* FeV in P4/mmm: r2SCAN (remark: doubtful) net magnetization 0.41 Bohr magnetons per atom [experiment: FeV (Pm-3m): saturation moment per atom = 0.41 μB (saturation magnetisation)]
* Co4CuSn5 in P4/mmm: LDA net magnetization 0.17 Bohr magnetons per atom